First-principles data

formula	space group	system	method	remark	result	expt.
K9Rh2O9 (potassium rhodium oxide)	P1	-	r2SCAN	the magnetic order is undecided	magnetic moment per atom 0.0 Bohr magnetons per atom	-
CeGd2Au2 intermetallic	Pbam	-	r2SCAN	-	magnetic moment per atom 0.0 Bohr magnetons per atom	-
paraelectric LiNbO3	R-3c	+1.5% biaxial strain in the (11-20) plane	PBE0@PBE	-	calculated VBM–CBM gap 5.0 eV	unstrained LiNbO3 (R3c): optical gap 3.81 eV (optical absorption)
Bi2ScO4Br	P4/mmm	-	r2SCAN, with polar phonons by Feynman's polaron	-	effective mass of the large electron polaron 0.333 m₀	-
MoTiC2 (molybdenum titanium carbide)	P-3m1	-	PBEsol	-	E_f -0.2 eV/atom	-
YPt2Pb intermetallic	P63/mmc	(10-12) face	r2SCAN+rVV10	-	work function 3.9 eV	-
Sc5InN6	C2/m	+3% biaxial strain in the (001) plane	PBEsol	doubtful	strain-induced change in total energy 23.97 meV/atom	-
WO2F2	Fmm2	-	r2SCAN+rVV10	-	static dielectric constant 9	-
Co2F5 (cobalt fluoride)	Immm	-	r2SCAN+U	-	calculated E_g^dir 1.65 eV	-
Y3FeCd3Sb2 (yttrium iron cadmium antimonide)	P-62m	-	PBE	-	E_f -0.5 eV/atom	-
ordered Ba0.5Sr0.5F2	P4/nmm	-	r2SCAN+rVV10	-	mass density 4.71 g/cc; signed distance to the hull of all other phases (positive above) 15 meV/atom; cohesive energy 5.52 eV/atom	-
CaZn2P2 (calcium zinc phosphide)	P-3m1	-	LAK	-	calculated E_g^dir 1.78 eV	-
NiCoF5	C2	-	r2SCAN+U	-	E_f -2.2 eV/atom	-
α-SnO	P4/nmm	isolated sheet, 2 layers	LDA	-	cleavage energy 0.5 J m-2	-
CaAu5 intermetallic	F-43m	-	PBEsol with the coupling to phonons	-	electronic specific heat coefficient γ 5.20 mJ/(mol K²)	-
ErOI	P4/nmm	-	r2SCAN+rVV10	-	atomic volume 23 Å3/atom	-